DFT results

crystal & space group & case & experimental value & functional & remark & volume [Å³ per atom] \\
\hline
Tl3Cd2PaSe6 & C2/m & - & - & r2SCAN+rVV10 & - & 27.4 \\
VCsO₃ & Pbcm & - & volume = 19.11 Å³/atom (diffraction) & r2SCAN+rVV10 & - & 18.6 \\
ErVO3 & Pnma & - & - & DFT-r2SCAN & - & 11.0 \\
Nb₉O₂₅As & C2 & - & - & DFT-r2SCAN & - & 13.6 \\
Ge4Sn2S4TeSe & Cm & -1% biaxial strain in the (001) plane & - & PET-MAD-S 1.6 (machine-learned potential) & doubtful: it relaxed to a cell whose proportions differ from the given one's by over 8% & 24.3 \\
NbTaAg₂Te₅ & P3m1 & - & - & r2SCAN+rVV10 & - & 26.2 \\
Heusler PbPd₂Sc & - & - & - & r2SCAN-L & - & 18.6 \\
Cu₂NiIr & C2/m & under biaxial strain of -2% in the (100) plane & - & DFT-HSE06 & - & 11.8 \\
ordered Sn₀.₂₅Ge₀.₇₅ & R3m & - & - & PET-MAD-S 1.6 (machine-learned potential) & - & 26.1 \\
CoPS & P213 & - & - & DFT-HSE06 & - & 13.0 \\
AgLiI₂Br₆ & P1̄ & - & - & r2SCAN+rVV10 & - & 30.8 \\
Cr₂Ti & Fd3̄m & uniaxial strain ∥ [111]: -1.2% & unstrained Cr2Ti (P63/mmc): volume = 14.05 Å³/atom (diffraction) & PET-OMAD-S (machine-learned potential) & - & 12.9 \\
InZn₃AgSe₅ & P1 & - & - & MACE-MPA-0 (machine-learned potential) & - & 25.8 \\
Na₂RbSbS₄ & I4̄2m & - & - & r2SCAN+rVV10 & - & 27.8 \\
Sn₂Al₂O₇ & C2/c & - & - & DFT-r2SCAN & - & 12.9 \\
V₂HgCu₅O₁₂ & Pnn2 & - & - & DFT-r2SCAN & - & 9.8 \\
ordered Mg₀.₅Hg₀.₅MoN₂ & P3̄m1 & - & - & PET-OMat-S (machine-learned potential) & - & 11.8 \\
RuRa₃NaO₆ & R3̄c & - & - & DFT-r2SCAN & - & 17.1 \\
Bi3SbSe6 & R3m & - & - & r2SCAN+rVV10 & - & 28.6 \\
AuAgRu₄Y₆ & I4/mmm & - & - & DFT-HSE06 & - & 20.8 \\
PbCu2O2 & C2/c & - & volume = 15.08 Å³/atom (diffraction) & revPBE+D3 & - & 14.6 \\
ordered Ba₀.₅Sr₀.₅RhO₃ & P3m1 & - & - & SevenNet-l3i5 (machine-learned potential) & - & 14.8 \\
arsenopyrite-type RuSbS & - & - & - & DFT-r2SCAN & - & 18.5 \\
CuCsBr₃ & C222₁ & - & volume = 30.98 Å³/atom (diffraction) & r2SCAN+rVV10 & - & 29.8 \\
ordered Li₀.₅K₀.₅PbCl₃ & R3 & - & - & DFT-PBEsol & - & 28.7 \\
Ti₂MnNiN₄ & Pmm2 & - & - & DFT-r2SCAN & - & 10.7 \\
Zn₅Mg₂O₇ & Imm2 & Imm2 ordering, 29% unlike pairs & - & rigid-ion Morse (force field) & - & 11.8 \\
RhThAs & F4̄3m & - & - & DFT-r2SCAN & - & 22.8 \\
CuPmOS & P4/nmm & - & - & DFT-r2SCAN & - & 16.0 \\
AuNaRbH₃ & P6₃/mmc & - & - & DFT-r2SCAN & - & 18.1 \\
VNi₃O₅ & P2/m & - & - & r2SCAN+U & - & 9.9 \\
Na₃GdB₂O₆ & P2₁/c & - & volume = 12.04 Å³/atom (293 K, diffraction) & DFT-r2SCAN & - & 11.8 \\